Simulation summary

formula  symmetry  system  functional  remark  result  observed
IrBeP  P2₁3  -  r2SCAN meta-GGA  -  total magnetic moment per atom 0.00 μ_B/atom  -
MoSi₂N₄  P6₃/mmc  -  r2SCAN meta-GGA  -  crystal density 4.73 g/cm3; decomposition energy ΔEd (compound minus competing phases) -77 meV per atom; cohesive energy (E_coh) 5.97 eV/atom  -
m-zirconia  -  -  HSE06 hybrid DFT  -  calculated band gap 5.21 eV  band gap = 5.83 eV (monoclinic, direct)
PrMnCo₄  Cmmm  -  r2SCAN meta-GGA  -  crystal density 7.81 g/cm3; density of states at the Fermi level 0.66 per eV per atom  -
HfNbC₂  P4/mmm  -  r2SCAN meta-GGA  -  product of resistivity and electron mean free path, averaged over directions 10.08 10⁻¹⁶ Ω m²; ρλ perpendicular to the c-axis 10.79 10⁻¹⁶ Ω m²; product of resistivity and electron mean free path along the c direction 8.916 10⁻¹⁶ Ω m²; polycrystalline Poisson's ratio ν (Hill average) 0.197; aggregate compressional wave velocity VP 7.351 km s⁻¹; aggregate shear-wave velocity VS 4.518 km s⁻¹  -
Cd₂SeS  Pmn2₁  ε_biax = +1.5% in the (001) plane, all other strains zero  DFT (PBE)  without LO-TO splitting  highest-frequency Γ mode without LO–TO splitting 250 cm^-1  -
Ti₃NiB₃  Cmcm  -  r2SCAN meta-GGA  -  total magnetic moment per atom 0.00 μ_B/atom  -
InGaAlP₃  P3m1  under uniaxial strain of +1.6% in the [0001] direction  HSE06@PBE  -  calculated band gap 1.90 eV  -
Ti2AlN  P63/mmc  -  DFT (PBEsol)  -  phonon-limited basal-plane resistivity at 300 K 16.47 μΩ cm; phonon resistivity ρph parallel to c at T = 300 K 22.41 μΩ cm; EPC constant λ 0.266; electron MFP at 300 K 8.707 nm  resistivity = 34.3 μΩ cm (211 MAX phase, 300 K, sample b, residual resistivity ratio 2.8)
LiPtGa₂  Fm-3m  -  DFT (PBEsol)  -  D(E) averaged from about 0.2 eV below to about 0.2 eV above EF 0.224 states/eV per atom; Fermi-surface average of vF 10.81 10⁵ m/s; shear modulus (VRH average) 38.04 GPa; Young's modulus (Voigt–Reuss–Hill average) 103.2 GPa; C11 138.6 GPa; C12 110.0 GPa  -
chalcopyrite lithium aluminum telluride  -  -  r2SCANh  -  average volume per atom 30.0 Å³/atom  -
Sb2Se2Te  R-3m  sheet, 2 layers  PBE+D3(BJ)  -  cleaving energy 0.43 J/m^2  -
ScOs3B4  Cmcm  -  r2SCAN+rVV10  -  crystal density 12.89 g/cm3; decomposition energy ΔEd (compound minus competing phases) 34 meV per atom; cohesive energy (E_coh) 7.40 eV/atom; density of states at the Fermi level 0.19 per eV per atom  -
Pd₂AlI₂  R-3m  -  rev-vdW-DF2  -  formation enthalpy -0.37 eV/atom  -
SnGe  F-43m  under biaxial strain of +1.5% in the (001) plane  GFN1-xTB (tight binding)  -  E_strain 2.728 meV per atom; mean in-plane stress σ∥ (positive = tensile) 1.012 GPa  -
Ba₆Ho₃AlO₁₂  R-3  -  HSE06 hybrid DFT  -  formation enthalpy -3.04 eV/atom  -
layered perovskite KLaTiO₄  -  -  r2SCAN meta-GGA  -  crystal density 4.63 g/cm3; decomposition energy ΔEd (compound minus competing phases) 48 meV per atom; cohesive energy (E_coh) 6.19 eV/atom  -
BaSbS₃  P2₁/c  -  r2SCAN+rVV10  -  formation enthalpy -1.17 eV/atom  -
CsZnSb₂  P2₁/c  -  HSE06 hybrid DFT  -  calculated minimum direct energy gap 1.26 eV  -
GaAl₃As₄  P3m1  -  DFT (PBEsol)  -  lowest ω_opt(Γ) (< 0 if imaginary) 52.92 cm^-1; mean κ_lat (T = 300 K) 36.50 W/(m K); κ_lat ⊥ c at 300 K 40.14 W/(m K); lattice thermal conductivity in the c direction at 300 K 29.22 W/(m K); average lattice thermal conductivity of the isotopically pure crystal at 300 K 36.77 W/(m K)  -
rhombohedral LaAlO3  R-3c  (11-20) surface, against: InP  HSE06, with the vacuum from r2SCAN  -  surface ionization energy (HSE06) 7.48 eV; E_vac − EC (HSE06) 2.17 eV  -
Li₄H₃Cl  Pm-3m  -  DFT (PBE)  -  shear modulus (VRH average) 28.43 GPa; Young's modulus (Voigt–Reuss–Hill average) 66.27 GPa; max. Γ phonon freq. (computed cell) 771.5 cm^-1; polycrystalline Poisson's ratio ν (Hill average) 0.166; aggregate compressional wave velocity VP 7.718 km s⁻¹; aggregate shear-wave velocity VS 4.886 km s⁻¹  -
sodium ferrite  I-42d  -  PBE+U  -  average volume per atom 13.9 Å³/atom  NaFeO2 (Pna21): volume = 13.60 Å³/atom (diffraction)
Ag3Co2F10  P-1  -  r2SCAN meta-GGA  -  crystal density 5.17 g/cm3; decomposition energy ΔEd (compound minus competing phases) 25 meV per atom; cohesive energy (E_coh) 3.53 eV/atom  -